Computed values

WSeS (space group P$\bar{3}$m1) by rev-vdW-DF2 => calculated bandgap energy 0.80 eV [experiment: WSeS (P3m1): optical gap 1.84 eV (film, 1 layer, photoluminescence band centre)]
Pb(BF4)F (space group Cm) by DFT (r2SCAN) (remark: without LO-TO splitting) => maximum zone-center phonon frequency (no LO-TO splitting) 1091 cm-1
Cs$_2$NaSbS$_4$ (space group I$\bar{4}$2m) by r²SCAN, of the electrons alone, at long wavelengths => birefringence Δn 0.003, index of refraction 1.939
NaGeP (space group P6$_3$mc) by DFT (r2SCAN) => electron effective mass m* 0.29 m₀
Co$_4$AlSiO$_8$ (space group F$\bar{4}$3m) by DFT-PBE => density of states within about 0.4 eV of the Fermi energy 0.588 states/eV per atom, DOS spin polarization near E$_F$ -88.36 %, maximum site-projected spin moment 2.614 μB
Al$_2$SeS, neutral aluminum monovacancy (next to 1 Al and 3 S) in a sheet, 36-atom cell by DFT-PBEsol => calculated max. energy gap near E$_F$ 1.563 eV, calculated energy gap between occupied and unoccupied states 0.000 eV
Be$_3$O$_2$F$_2$ (space group Cmc2$_1$) by r²SCAN+rVV10 => calculated lowest direct bandgap 8.46 eV
AlBN$_2$ (space group R3m), +0.5% uniaxial strain along [0001] by DFT-PBEsol => mean transverse normal strain -0.081 %
ZrCl$_3$ (space group Pmmn) by PBE0 => formation enthalpy -1.96 eV per atom [experiment: ZrCl3 (phase not stated): formation enthalpy -179 kcal/mol (single crystal, 298.15 K)]
LiAgY2S4 (space group R-3m) by DFT (r2SCAN) => net spin moment 0.00 μB/atom
Nb2Ni3Ge (space group P63/mmc) by DFT (r2SCAN) => net spin moment 0.52 μB/atom
Zr$_4$VOs$_5$ (space group P4/m) by DFT-PBE => formation enthalpy -0.41 eV per atom
ScGa$_3$Al$_2$ (space group P$\bar{3}$m1) by DFT (r2SCAN) => formation enthalpy -0.31 eV per atom
orthorhombic ZnSnN$_2$ (space group Pna2$_1$), temperature: 300 by DFT (r2SCAN) => r2SCAN Boltzmann-transport lattice thermal conductivity κ$_l$ along the best-conducting direction at 300 K 46.52 W/mK, isotropic average of the lattice thermal conductivity tensor at 300 K without isotopic disorder (phonon Boltzmann equation, r2SCAN meta-GGA) 53.07 W/mK, four-phonon scattering fraction for heat-carrying modes at 300 K from the Boltzmann transport equation with r2SCAN 6 %, r2SCAN BTE mean free path Λ$_{50}$ at 50% thermal conductivity accumulation at 300 K 283.4 nm
GeSi (space group P$\bar{3}$m1), temperature: 300 by Boltzmann equation in PET-MAD, on a structure that the potential relaxed and DFT didn't => average κ$_L$ at 300 K (MLIP, BTE) 38.50 W/mK, lattice thermal conductivity along the most conductive direction at 300 K from the Boltzmann transport equation with a machine-learned potential 47.04 W/mK, κ$_L$ along the lowest-κ direction at 300 K (MLIP, BTE) 21.44 W/mK, lattice thermal conductivity anisotropy ratio κ$_{max}$/κ$_{min}$ at 300 K (BTE, machine-learned potential) 2.19, mean phonon thermal conductivity κ$_{ph}$ at 300 K for isotopically pure material (Boltzmann transport, machine-learned force field) 42.24 W/mK, average fractional linewidth Γ/ω at T = 300 K from the phonon BTE with an ML potential 0.4 %
calcium in Ga$_{18}$In$_{18}$N$_{36}$ of thickness 4 nm by VASP (PBE+U) => defect energy level relative to the valence band maximum 0.5029 eV, decimal logarithm of the non-radiative Shockley–Read–Hall lifetime -6.05 s, IQE (1000 A/cm²) 36.1 %
Li$_2$TiF$_6$ (space group P4$_2$/mnm) by TASK => calculated E$_g$^dir − E$_g$ (TASK) 0.00 eV
HfO$_2$ (space group C2/m) by DFT (r2SCAN) => average volume per atom 14.5 A^3/atom [experiment: HfO2 (P21/c): volume 11.53 Å³/atom (diffraction)]
TiSnO$_4$ (space group Cmm2) by the Bethe-Salpeter equation (on r²SCAN's bands) => BSE binding energy of the lowest singlet exciton 0.444 eV, singlet–triplet energy gap ΔE$_{ST}$ 33.1 meV
CsSnF$_3$ (space group P2$_1$3) by r²SCAN+rVV10 => formation enthalpy -2.66 eV per atom
AgInSiS4 (space group I-4) by DFT (r2SCAN) => average volume per atom 24.2 A^3/atom
NaAlGe$_2$As$_4$ (space group I$\bar{4}$) by DFT (r2SCAN) => ρ$_{calc}$ 4.18 g/cm³, energy above the convex hull of competing phases 159 meV/atom, cohesive energy per atom 3.16 eV per atom
CsBa$_2$PtAg$_4$ (space group R$\bar{3}$m) by DFT (r2SCAN) => net spin moment 0.00 μB/atom
HfZrN2 (space group P4/mmm) by optB88-vdW => lowest zone-center optical phonon frequency (negative if imaginary) 170.8 cm-1